{"formula": "VUB4", "sg": "Cmmm", "xc": "r2SCAN meta-GGA", "density ρ [g/cc]": 9.16, "DOS(EF) [per eV per atom]": 0.38}
{"formula": "rock-salt MgSe", "sg": "Fm-3m", "xc": "r2SCAN meta-GGA", "density ρ [g/cc]": 4.18, "cohesive energy of the solid [eV/atom]": 3.58, "lab value": "density 4.21 g/cm³ (rock salt); MgSe (phase not stated): cohesive energy 662 kJ/mol (heats of formation)"}
{"formula": "TiOs2Ge", "sg": "Fm-3m", "xc": "r2SCAN meta-GGA", "total magnetic moment per atom [μB/atom]": 0.00}
{"formula": "Cs3SeS2", "sg": "P31m", "xc": "r²SCAN+rVV10", "total magnetic moment per atom [μB/atom]": 0.00}
{"formula": "BaCu3H5", "sg": "I4/mcm", "xc": "r2SCAN meta-GGA", "density ρ [g/cc]": 4.91, "energy above the convex hull of competing phases [meV per atom]": 152, "cohesive energy of the solid [eV/atom]": 2.90}
{"formula": "Cd2CaAs2", "sg": "P-3m1", "xc": "CHGNet 0.3.0 (machine-learned potential)", "atomic volume [Å³/atom]": 24.9, "lab value": "volume 23.99 Å³/atom (diffraction)"}
{"formula": "ZnLaCsTe3", "sg": "Cmcm", "xc": "r²SCAN+rVV10", "theoretical VBM–CBM gap [eV]": 1.93, "lab value": "band gap 2.12 eV (orthorhombic, approximate)"}
{"formula": "BaIr2", "sg": "Fd-3m", "xc": "r2SCAN meta-GGA", "density ρ [g/cc]": 14.19, "energy above the convex hull of competing phases [meV per atom]": 246, "cohesive energy of the solid [eV/atom]": 5.55, "DOS(EF) [per eV per atom]": 0.69}